DFT results

AgSnSiSe4 (I-4) by r2SCAN+rVV10 → μ_0M 0.035 T, P(E_F) -11 %
orthorhombic Ba2MgBi2 (No. 36), holes in the valence band by r2SCAN + SOC (remark: The undoped crystal's own electrons and holes change the coefficient by 10 μV/K or more up to 10¹⁸ per cm³ at 600 K and up to 10¹⁹ at 900 K, and the second set's often at heavier doping and lower temperature too. Those values hang on the gap, and on giving electrons and holes the same relaxation time. r2SCAN usually makes a gap too narrow. HSE06 gives these bands a gap of 0.47 eV) → S (300 K, doping 1e+18 cm⁻³) 381 μV/K, S (300 K, doping 1e+19 cm⁻³) 206 μV/K, S (300 K, doping 1e+20 cm⁻³) 95 μV/K, S (300 K, doping 1e+21 cm⁻³) 17 μV/K
monoclinic Ga6Se5S (No. 8), nanosheet, 2 layers by rVV10 → cleavage energy E_cl 0.35 J/m²
monoclinic BaSe2O5 (No. 14) by r2SCAN → average Ba vibrational frequency ω_av 90 cm^-1, average Se vibrational frequency ω_av 244 cm^-1, average O vibrational frequency ω_av 399 cm^-1
monoclinic SrGeVO5 (No. 15) by r2SCAN+U → rate of change of the band gap with pressure -14.1 meV/GPa, theoretical hydrostatic deformation potential of the gap (dE_g/dlnV) 1.81 eV, theoretical derivative of the smallest direct gap with respect to ln V 1.79 eV, d ln M/d ln V 0.38, incompressibility K 128 GPa
β-Si3N4, iridium on the silicon site by r2SCAN with HSE06 band edges → full width at half maximum of the emission band at room temperature for hole capture at charge -1 0.63 eV
trigonal TaMoAs2 (No. 164), (10-10) surface plane, 11.5 Å film by PBEsol → theoretical bandgap energy 0.00 eV
wurtz-stannite AgCd2GaSe4 (Pmn21), holes by r2SCAN + SOC (remark: The undoped crystal's own electrons and holes change the coefficient by 10 μV/K or more up to 10¹⁸ per cm³ at 900 K, and the second set's often at heavier doping and lower temperature too. Those values hang on the gap, and on giving electrons and holes the same relaxation time. r2SCAN usually makes a gap too narrow. HSE06 gives these bands a gap of 1.46 eV) → max. power factor/τ (Seebeck magnitude ≥ 100 μV/K, T = 300 K) 5.0 ×10¹⁰ W/(m K² s)
Bi2Ni9S8 (P4/mmm) by r2SCAN → bulk modulus B 117 GPa
orthorhombic HfPtSi (No. 44) by r2SCAN → formation energy from the elements -1.11 eV per atom
Cu3Rh2Pt (P3m1) by SevenNet-l3i5 (machine-learned potential) → bulk modulus B 198 GPa
orthorhombic SrCaAuZn (No. 38) by r2SCAN+SOC → atomic volume 27.8 Å^3/atom
orthorhombic GaAl2BP4 (No. 38) by r2SCAN (remark: without LO-TO splitting) → highest-frequency Γ mode without LO–TO splitting 595 cm^-1
monoclinic Ag5Ge (No. 12) by r2SCAN (remark: doubtful: it includes the strain energy of another functional's geometry) → formation energy from the elements 0.10 eV per atom
orthorhombic RbCu2TaSe4 (No. 40), (010) surface plane by r2SCAN+rVV10 → surface formation energy 0.22 J/m²
tetragonal Ni15Zn4Al (No. 123) by r2SCAN → plasma energy ħω_p 4.66 eV, rms electron group velocity at E_F 3.82 ×10⁵ m/s, interconnect figure of merit ρλ 10.3 ×10⁻¹⁶ Ω m², minimum plasma energy ħω_p 4.29 eV, largest principal plasma frequency 4.83 eV, ρλ product along the best axis 9.43 ×10⁻¹⁶ Ω m²
hexagonal BaTiO3 (No. 194) by r2SCAN → formation energy from the elements -3.38 eV per atom; vs expt.: BaTiO3 (P4mm): formation enthalpy -3.441 eV/atom (298 K, Barin's thermochemical tables)
orthorhombic MnBPO (No. 26) by r2SCAN → ρ × λ (worst axis) 290 ×10⁻¹⁶ Ω m²
non-crystalline yttrium strontium oxynitride (Y0.6Sr0.4O1.15N0.1) by r2SCAN with HSE06's shift (remark: a learned potential made the glass) → theoretical E_Tauc 3.516 eV, n (λ = 633 nm) 1.991
trigonal AuAgF6 (No. 149) by SevenNet-0 (machine-learned potential) → min. optical phonon freq. at Γ (imag. as negative) 73.72 cm^-1
monoclinic Ag2Zn7Ga2 (No. 12) by r2SCAN (remark: metallic, and in good metals electrons carry most of the heat) → B/G ratio 5.06, longitudinal elastic wave velocity (v_l) 3.62 km s⁻¹, transverse wave speed c_T 1.43 km s⁻¹, average speed of sound 1.62 km s⁻¹, Debye temperature T_D 192 K, minimum lattice thermal conductivity κ_min 0.57 W m-1 K-1
HfCo4In (F-43m) by r2SCAN → magnetic moment per atom 1.07 μB/atom
non-crystalline Se0.48As0.35In0.17 by r2SCAN+rVV10 (remark: a learned potential made the glass; this method failed its lab check; its conductivities tend to be low) → κ_AF(600 K) 0.170 W m-1 K-1
Ag2InBS4 (I-4) by QSGW → theoretical bandgap energy 2.67 eV